DFT results

formula; symmetry; method; remark; result; expt.
NaNiCrF6; R3; PBE; -; "largest atomic magnetic moment 2.36 μ_B; saturation magnetisation μ_0M_s 0.00 T; energy gain of the FM state over the most stable alternative spin configuration -3 meV per magnetic atom"; -
rhombohedral Zr2Fe3Pt; #166; PBE; -; "largest atomic magnetic moment 1.89 μ_B; saturation magnetisation μ_0M_s 0.00 T; absolute DOS spin polarization at E_F 0.0 %; energy gain of the FM state over the most stable alternative spin configuration -34 meV per magnetic atom"; -
orthorhombic Co2AlO4; #74; r2SCAN+U; -; "largest atomic magnetic moment 2.47 μ_B; saturation magnetisation μ_0M_s 0.00 T; energy gain of the FM state over the most stable alternative spin configuration -14 meV per magnetic atom"; -
orthorhombic Co3B; #62; r2SCAN; -; "largest atomic magnetic moment 1.52 μ_B; saturation magnetisation μ_0M_s 1.34 T; absolute DOS spin polarization at E_F 62 %"; ordered moment = 1.116 μB (for Co, saturation magnetization), net moment = 0.825 μB/atom (at a low temperature, on a bulk sample)
cubic Cs2NaGdCl6; #225; PBE; -; "largest atomic magnetic moment 6.88 μ_B; saturation magnetisation μ_0M_s 0.25 T; energy gain of the FM state over the most stable alternative spin configuration 0.0 meV per magnetic atom"; -
hexagonal BaMnO3; #187; r2SCAN; -; "largest atomic magnetic moment 2.43 μ_B; saturation magnetisation μ_0M_s 0.00 T; energy gain of the FM state over the most stable alternative spin configuration -101 meV per magnetic atom"; BaMnO3 (hexagonal, P63/mmc): ordered moment = 3 μB (for Mn, 1.8 K)
tetragonal Sr2CoO3Cl; #129; r2SCAN; -; "largest atomic magnetic moment 2.68 μ_B; saturation magnetisation μ_0M_s 0.00 T"; ordered moment = 2.82 μB (for Co, at 3 K, by neutron diffraction, on a powder)
hexagonal Li2CrNbO4; #194; r2SCAN; -; "largest atomic magnetic moment 2.38 μ_B; saturation magnetisation μ_0M_s 0.00 T"; -
GdCoB2; Pnma; r2SCAN; -; "largest atomic magnetic moment 6.98 μ_B; saturation magnetisation μ_0M_s 0.00 T; energy gain of the FM state over the most stable alternative spin configuration -1 meV per magnetic atom"; -
orthorhombic NiSeO3; #62; r2SCAN; -; "largest atomic magnetic moment 1.64 μ_B; saturation magnetisation μ_0M_s 0.00 T; energy gain of the FM state over the most stable alternative spin configuration -33 meV per magnetic atom"; ordered moment = 2.11 μB (perovskite, for Ni, 2.3 K, neutron powder diffraction)
monoclinic K3CoF6; #14; r2SCAN+U; -; "largest atomic magnetic moment 3.15 μ_B; saturation magnetisation μ_0M_s 0.00 T; energy gain of the FM state over the most stable alternative spin configuration -1 meV per magnetic atom"; -
ZrCoGa; P-62m; r2SCAN; -; "largest atomic magnetic moment 0.98 μ_B; absolute DOS spin polarization at E_F 6 %"; -
Co2B; I4/mcm; r2SCAN; -; "largest atomic magnetic moment 1.43 μ_B; absolute DOS spin polarization at E_F 47 %"; ordered moment = 0.8 μB (tetragonal CuAl2-type, for Co)
orthorhombic VS2; #72; r2SCAN; the magnetic order is undecided; "largest atomic magnetic moment 0.93 μ_B; saturation magnetisation μ_0M_s 0.00 T; energy gain of the FM state over the most stable alternative spin configuration -1 meV per magnetic atom"; -
trigonal Ni2TeO6; #162; r2SCAN+rVV10; the magnetic order is undecided; "largest atomic magnetic moment 0.89 μ_B; saturation magnetisation μ_0M_s 0.00 T; absolute DOS spin polarization at E_F 0.0 %; energy gain of the FM state over the most stable alternative spin configuration 0.0 meV per magnetic atom"; -
monoclinic Na3Fe6O10; #15; r2SCAN+U; -; "largest atomic magnetic moment 4.00 μ_B; saturation magnetisation μ_0M_s 1.19 T; energy gain of the FM state over the most stable alternative spin configuration -26 meV per magnetic atom"; -